When C-type neodymia is calculated with r²SCAN, the G is 52.4 GPa, the Young's modulus of elasticity is 139 GPa, the Poisson's ratio ν is 0.33, the mass per unit volume is 6.47 g/cm3, the inverse volume compressibility is 133 GPa and the universal anisotropy index A^U is 0.16. In the lab, it shows a density of 6.515 g/cm³ (cubic). In the lab, Nd2O3 (P-3m1) shows a bulk modulus of 142 GPa (XRD under pressure). We ran r²SCAN on Mn2RhAuSb2 in P-4m2 and found that its volume is 20.3 Å3/atom. When Tl5AtCl4 in C2/m is calculated with r²SCAN + spin-orbit coupling, the VB spin splitting is 0.00 meV, the valence-band spin-splitting coefficient α is 0.00 eV Å, the conduction-band spin splitting Δc is 0.00 meV and the linear spin-splitting coefficient of the conduction band is 0.00 eV Å. We ran r²SCAN+D3(BJ) on Na substituting for Mg (site 1 of 3) in Mg3ZnO4 in Cm (1 in 12) and found that its cell spin magnetic moment is 1 μ_B and its largest local magnetic moment (spin contribution) is 0.257 μ_B. When CdGaAlSe3Te in P1 is calculated with GGA-PBEsol, the compression modulus is 35 GPa. We ran GGA-PBEsol on CdHgSeTe in Pmm2 (+3% biaxial strain in the (010) plane) and found that its strain energy is 11.88 meV/atom and its mean in-plane stress σ∥ (positive = tensile) is 2.071 GPa. We ran r²SCAN on SrPt3Si2 in P6_3/mmc and found that its unscreened intraband plasma energy is 5.58 eV, its lowest bare plasma energy over all polarisations is 1.40 eV, its energy of the lowest plasmon mode is 15.98 eV, its Q_LSP (−ε′/ε″) at 633 nm is 0.10 and its solar absorptance αs (opaque) is 40 %. We ran r²SCAN on AgMn2S4 in P2/m and found that its slope of ln(magnetic moment) vs. ln(volume) is 0.16 and its inverse volume compressibility is 44.0 GPa. When Ra(NO3)2 in P-1 is calculated with r²SCAN+rVV10, the compression modulus is 22 GPa. When P213 RhSi(100) on Fm-3m MgO(100) is calculated with r²SCAN+rVV10, the closest atomic contact across the interface is 1.82 Å and the interface dipole potential is 1.99 eV. We ran HSE06 on ordered Hf0.2Zr0.8SeTe in P3m1 (using the HfTi4Se5Te5 cell parameters) and found that its average DOS within approximately ±0.4 eV of the Fermi level is 0.198 states/eV per atom. We ran r²SCAN on HfTi2Al5 in I4/mmm and found that its Fermi-level DOS including spin-orbit effects is 0.53 per eV per atom and its cohesive energy per atom with spin-orbit coupling (SOC) is 4.62 eV/atom. When Cr(PO4)F in P-1 is calculated with r²SCAN+U, the ΔHf is -2.35 eV/atom. When Tl2U2S5 in Cmce is calculated with r²SCAN+rVV10, the number of 3p electrons per sulfur atom in filled states is 4.4 and the centroid of the occupied S 3p PDOS (E_VBM = 0) is -2.77 eV. When CuMnVS4 in Imma (at 600 K) is calculated with r²SCAN, the cutoff frequency for 50% of the phonon heat transport is 45 cm^-1 and the cutoff frequency for 90% of the phonon heat transport is 114 cm^-1. When Y2InGa2 in P4/mbm is calculated with r²SCAN, the L* value is 76, the redness (a*) is 1, the color parameter b* is -5 and the C* is 5. We ran r²SCAN on Nb4Ru4Ir5 in I4/m and found that its unscreened intraband plasma energy is 3.41 eV, its lowest bare plasma energy over all polarisations is 2.93 eV, its energy of the lowest plasmon mode is 13.41 eV, its solar absorptance αs (opaque) is 35 %, its T_vis of a 10 nm film is 9 % and its hyperbolic bandwidth is 0.00 eV. We ran r²SCAN+U on BiV2O6 in P-1 and found that its slope of ln(magnetic moment) vs. ln(volume) is 0.46 and its inverse volume compressibility is 123 GPa. When the V8MoTc2(51-1) surface in C2/m is calculated with r²SCAN, the E_vac − EF is 4.74 eV. We ran r²SCAN on AgMg2GaS4 in I-42m and found that its mass per unit volume is 3.33 g/cm3, its formation energy ΔEcp relative to the most competing phases is 12 meV/atom and its cohesive energy is 3.76 eV/atom. When Ti4ZnC2Bi in P-6m2 is calculated with r²SCAN, the Fermi-level density of states is 0.54 per eV per atom. We ran HSE06 on Ba3P3O10Cl in Pca21 and found that its ΔHf is -2.84 eV/atom. When amorphous Hf0.51La0.29Sc0.2O0.7N0.7 is calculated with r²SCAN+rVV10 (remark: a learned potential made the glass), the harmonic phonon specific heat at 500 K is 0.337 J/g·K and the harmonic phonon specific heat at 600 K is 0.347 J/g·K. When ordered CdTe0.5S0.5 in P-4m2 is calculated with r²SCAN + spin-orbit coupling (remark: The undoped crystal's own electrons and holes change the coefficient by 10 μV/K or more up to 10¹⁸ per cm³ at 900 K, and the second set's often at heavier doping and lower temperature too. Those values hang on the gap, and on giving electrons and holes the same relaxation time. r2SCAN usually makes a gap too narrow. HSE06 gives these bands a gap of 1.15 eV), the Seebeck coefficient S (undoped, DOS scattering, 600 K) is -650 μV/K and the Seebeck coefficient S (undoped, DOS scattering, 900 K) is -439 μV/K. When Cr2IrB2 in Immm is calculated with r²SCAN, the mean atomic spin moment of chromium including its induced spin density is 2.57 μ_B. We ran r²SCAN+rVV10 on RaGdAgSe3 in Cmcm and found that its zz component of the Ag electric-field-gradient tensor in its principal axis system is -2.26 ×10²¹ V/m², its EFG asymmetry parameter η at the Ag site is 0.59, its zz component of the Ra electric-field-gradient tensor in its principal axis system is 3.09 ×10²¹ V/m², its EFG asymmetry parameter η at the Ra site is 0.07, its zz component of the Gd electric-field-gradient tensor in its principal axis system is 5.01 ×10²¹ V/m² and its EFG asymmetry parameter η at the Gd site is 0.17. We ran r²SCAN+U on AgNi2GaF8 in Cmmm and found that its hole effective mass along b is 1.4 m0 and its mh* along c is 8.0 m0. We ran r²SCAN on Zn2Sn3O8 in P63mc (remark: signs depend on the cell's orientation) and found that its piezoelectric stress constant (e15) is -0.15 C/m², its piezoelectric stress constant (e31) is -0.19 C/m² and its piezoelectric stress constant (e33) is -0.17 C/m². We ran r²SCAN on K(H3PO4)(H2PO4) in P2_1/c and found that its C11 is 31.4 GPa, its C12 is 10.6 GPa, its C13 is 14.6 GPa, its C22 is 25.7 GPa, its C23 is 11.6 GPa and its C33 is 38.8 GPa. We ran r²SCAN + spin-orbit coupling on PbHg2CdF8 in I-4m2 and found that its VB spin splitting is 0.00 meV and its conduction-band spin splitting Δc is 0.00 meV. When MgRhGa in I4mm is calculated with r²SCAN, the C11 is 162 GPa, the C12 is 111 GPa, the C13 is 72.7 GPa, the C33 is 110 GPa, the C44 is 86.6 GPa and the C66 is 66.7 GPa. When HfCoNiIn in I-4m2 is calculated with HSE06, the total magnetic moment per atom is 0.50 μB/atom.